Calculated properties

Calculations on SiSe2 in P2_1/c, No. 14 (for T = 300 K) with r2SCAN+rVV10 yield a cutoff frequency for 50% of the phonon heat transport of 30 cm-1 and a cutoff frequency for 90% of the phonon heat transport of 153 cm-1.
With HSE03, we obtain for CuNb4Sc in P4/mmm, No. 123 a theoretical energy band gap of 0.00 eV.
Calculations on TaHfCN in R3m, No. 160 with r²SCAN yield a K0 of 298 GPa.
With r²SCAN, we obtain for IrSr3LiO6(001) surface in C2/c, No. 15 (top layer O, then LiSr) an electron work function of 3.47 eV.
Experiment gives SnSe (Fm-3m) a volume of 27.27 Å³/atom (diffraction). With r2SCAN+rVV10, we obtain for beta-SnSe in Cmcm an average volume per atom of 26.4 A^3/atom.
As measured, unstrained CdTe (zincblende, F-43m) has an electron mass of 0.11 m_e (300 K). Calculations on wurtzite CdTe in P63mc (+1.5% shear strain between [0001] and [11-20]) with GLLB-SC yield an effective mass of electrons of 0.08 m_e.
With r²SCAN, we obtain for BiYO3 in C2/c, No. 15 a number of 2p electrons per oxygen atom in filled states of 5.0 and a mean energy of the filled oxygen 2p states measured from the valence band edge of -1.71 eV.
With r²SCAN, we obtain for Nb2GdN4 in Cmcm, No. 63 a formation energy from the elements of -1.42 eV atom⁻¹.
With r²SCAN, we obtain for PdRhRuNb in Pmmm, No. 47 a single-crystal elastic constant C44 of 170 GPa, a single-crystal elastic constant C55 of 179 GPa and a single-crystal elastic constant C66 of 186 GPa.
Calculations on VIr3 in Pm-3m with r²SCAN yield a resistivity ρ at 300 K of 11.0 uOhm cm.
Calculations on platinum incorporated on the palladium sublattice (Pt_Pd) (next to 3 Ga, 4 Pd, 3 Sc and 1 Zr) in Ga2Pd4ZrSc in P-6m2, No. 187 (on 1 of 16 sublattice sites) with GGA-PBEsol yield a near-Fermi-level density of states (DOS, window half-width ≈ 0.4 eV) of 0.553 states/eV per atom.
With HSE06, we obtain for Cu3Ba7H17 in P31c, No. 159 a theoretical energy band gap of 2.43 eV.
Calculations on half-Heusler NiVSb (at 2.5 gigapascals) with HSE06 yield a minimum optical phonon frequency ω_min at the Γ point (imaginary modes negative) of -371.8 cm-1.
With r²SCAN, we obtain for Nb2Ru3Ga in P4/mmm a hydrostatic bulk modulus of 235 GPa.
With r²SCAN, we obtain for PtY4TeS2 in P2/m, No. 10 an unscreened plasma frequency of 2.94 eV, a √⟨v_F²⟩ of 3.62 ×10⁵ m/s, a ρ·λ of 21.9 ×10⁻¹⁶ Ω m², a minimum plasma energy ħω_p of 2.51 eV, a largest intraband plasma frequency of 3.20 eV and a resistivity scaling figure of merit ρλ for the best axis of 19.2 ×10⁻¹⁶ Ω m².
Calculations on YbOs2Si2 in I4/mmm with r²SCAN yield a worst-axis ρ0λ of 24.4 ×10⁻¹⁶ Ω m².